Simulation summary

AM05 gives BeCd2HgTe4 (Pm) (+0.75% (010) biaxial strain) a hole mass (harmonic mean over directions) of 0.150 m_e.
PBE+D3(BJ) predicts that a 2D sheet of S6SnTiV (Cm) (2L) has a cleavage energy of 0.49 J/m².
PBEsol gives ClCs2F3Pb (I4mm) a net magnetic moment of 0.00 μB per atom.
r2SCAN gives Ag2In (R-3m) (remark: doubtful) a density of states within about 0.2 eV of the Fermi level of 0.302 states/eV per atom.
r2SCAN predicts that Be2CoIr (Fm-3m) has a density of 11.33 g/cm³, an energy above competing phases of 45 meV/atom and a cohesive energy of 5.28 eV/atom.
the Bethe-Salpeter equation (on r2SCAN's bands) predicts that thortveitite-type magnesium pyroarsenate has a binding energy of the lowest singlet exciton by the Bethe-Salpeter equation of 0.765 eV, a height of the first bright exciton above the lowest singlet of 0.000 meV, a total oscillator strength of the first bright exciton of 1.27 per nm³ and a best-polarised oscillator strength of the first bright exciton of 3.8 per nm³.
r2SCAN predicts that zirconium monotelluride (P-6m2) (uniaxial strain ∥ [0001]: -2.4%) has a mean transverse strain of 0.979 %.
PET-OMat-S (machine-learned potential) predicts that GePt2Si (P4/mmm) (same cell size and shape as Ru2GeSi) has a lowest optical phonon at the zone centre (negative if imaginary) of 77.99 cm⁻¹.
PBEsol gives InN2Sc (P4/mmm) a calculated smallest direct gap of 0.874 eV.
r2SCAN with independent particles and HSE06's gap, where absorption reaches 1 per μm predicts that CuS2Y (Pnma) (remark: by direct transitions alone, 0.28 eV above the indirect gap) has a photon energy at which absorption reaches 1 per μm of 2.95 eV.
PBEsol predicts that a 2D sheet of S3SeSnTa (in-plane strain: +2%, biaxial) has a density of states within about 0.2 eV of the Fermi level of 0.350 states/eV per atom, an energy relative to the unstrained cell of 6.561 meV/atom and a mean in-plane stress, positive in tension of 1.327 N/m.
PBE predicts that LaOs2Si2 (I4/mmm) has a net magnetic moment of 0.00 μB per atom.
r2SCAN+rVV10 predicts that Rb4Sn3I12 (R-3) has a formation energy of -0.99 eV per atom.
HSE06 predicts that Br2PtTe2Zn (P3m1) has a calculated least direct gap of 1.45 eV.
PBE predicts that lanthanum copper oxysulfide (P4/nmm) has a lowest optical phonon at the zone centre (negative if imaginary) of 61.05 cm⁻¹, a mean electronic relative permittivity of 7.368 and a long-wavelength refractive index (mean over directions) of 2.715.
r2SCAN gives BiHgNa (F-43m) a density of 8.28 g/cm³, an energy above competing phases of -16 meV/atom, a cohesive energy of 1.56 eV/atom and a states at Fermi level of 0.13 per eV per atom.
r2SCAN+D3(BJ) predicts that a sheet of CdCl2 (P-4m2) (5 layers) (remark: doubtful: the cell may not be fully relaxed) has a cleavage energy of 0.21 J/m².
LDA predicts that trigonal strontium digermanide has a volume of 24.0 Å³ per atom. When SrGe2 (P-3m1) is measured, the volume is 25.11 Å³/atom (diffraction).
PET-MAD-S 1.6 (machine-learned potential) gives C2TiZr (I41/amd) a lowest optical phonon at the zone centre (negative if imaginary) of 201.5 cm⁻¹.
r2SCAN+D4 predicts that tungsten(VI) dichloride dioxide (Fmm2) has a lowest optical vibration of 121 cm⁻¹, a highest vibration at Γ, with the longitudinal shift of 929 cm⁻¹, a total width of the hyperbolic ranges of 345 cm⁻¹ and a lowest polar vibration of 121 cm⁻¹.
SCAN gives rock-salt barium selenide (+1% (001) biaxial strain) an energy relative to the unstrained cell of 1.802 meV/atom and a mean in-plane stress, positive in tension of 0.929 GPa.
PET-OMAD-S (machine-learned potential) predicts that a neutral Sn interstitial in Li3Ag3Sn2 (Pmm2) (under -1% of biaxial strain in the (001) plane (on the ordered crystal's own axes), 32-atom cell, from the pure elements) has a formation energy of 1.71 eV.
PBE gives B2Sc2Sn (P-6m2) (nonmagnetic calculation) a shear modulus of 85 GPa and a Young's modulus of 205 GPa.
r2SCAN predicts that AlLiNi2 (Fm-3m) has a largest atomic moment of 0.19 μB, a magnetisation of 0.08 T, a size of the spin polarisation at Fermi level of 40 % and a lead of parallel spins over the best other order of 5 meV per magnetic atom.